According to r2SCAN, FeIr2Al3 in P4/mmm has a shear modulus of 146 GPa, a Young's modulus of 362 GPa, a Poisson ratio of 0.24, a density of 11.3 g/cm³, a hydrostatic bulk modulus of 234 GPa and a universal anisotropy index of 0.01.
At the r2SCAN+rVV10 level, BaSrMgSe3 in Pnma (at T = 300 K) shows a lattice thermal conductivity within one 100 nm grain (a) of 1.3 W/(m K), a lattice thermal conductivity within one 100 nm grain (b) of 1.8 W/(m K) and a lattice thermal conductivity within one 100 nm grain (c) of 0.96 W/(m K).
According to HSE06, tin niobate in R3 has a calculated least direct gap of 3.27 eV, a calculated band gap with spin-orbit coupling of 3.22 eV and a calculated least direct gap with spin-orbit coupling of 3.25 eV. Experimentally, SnNb2O6 (C2/c) has a band gap of 2.3 eV.
According to r2SCAN, Hf2Co3Ru in R-3m has a density of 12.2 g/cm³.
At the HSE06 level, NiAuPd3Al in P-6m2 (remark: doubtful) shows a density of states within about 0.2 eV of the Fermi level of 0.261 states/eV per atom.
At the r2SCAN level, Ca8Au2N3 in C2/m shows an electrons per atom (filled shells, Au 5d) of 9.9, a band centre from the Fermi level (filled shells, Au 5d) of -4.76 eV, an electrons per atom (filled shells, N 2p) of 4.9 and a band centre from the Fermi level (filled shells, N 2p) of -2.30 eV.
At the MACE-MPA-0 (machine-learned potential) level, Cs2SrMnI5Br in I4mm shows a highest zone-centre vibration of the computed cell of 162.3 cm⁻¹.
According to r2SCAN+rVV10, magnesium indium selenide in R-3m (at T = 300 K) has a lattice thermal conductivity (a) of 8.9 W/(m K), a lattice thermal conductivity (b) of 8.9 W/(m K) and a lattice thermal conductivity (c) of 1.4 W/(m K).